Computed values

crystal  space group  theory  atomic volume [Å³ per atom]  observed
mercurous bromide (HgBr)  I4/mmm, #139  HSE06+D3  29.6  volume = 30.00 Å³/atom (diffraction)